With r2SCAN, we obtain for antiperovskite Ba₃SnO (No. 221) (under biaxial strain of +3% in the (001) plane) a mean atomic volume of 34.1 Å^3/atom. In the lab, unstrained Ba3SnO (Pm-3m) shows a volume of 32.34 Å³/atom (diffraction).

Calculations on Sr2Ag (I4/mmm) with LDA yield a mean atomic volume of 33.8 Å^3/atom.

With r2SCAN, we obtain for LaPdGe3 (I4mm) a mean atomic volume of 20.3 Å^3/atom.

With PBEsol, we obtain for SrZn2O3 (Immm) (-1.5% biaxial strain in the (001) plane) a mean atomic volume of 12.0 Å^3/atom.

Calculations on AuCd-type MoIr (under uniaxial strain of -2% in the [001] direction) with PBEsol yield a mean atomic volume of 14.4 Å^3/atom. Experiment gives unstrained MoIr (Pmma) a volume of 14.64 Å³/atom (diffraction).

With r2SCAN, we obtain for intermetallic Ca₃Au₈Bi (No. 156) a mean atomic volume of 21.3 Å^3/atom.

Calculations on Ba1 F1 Ge1 (No. 166) with SevenNet-l3i5 (machine-learned potential) yield a mean atomic volume of 25.5 Å^3/atom.

With SevenNet-l3i5 (machine-learned potential), we obtain for the potassium barium bismuth oxide KBa₂BiO₅ (No. 71) a mean atomic volume of 19.8 Å^3/atom.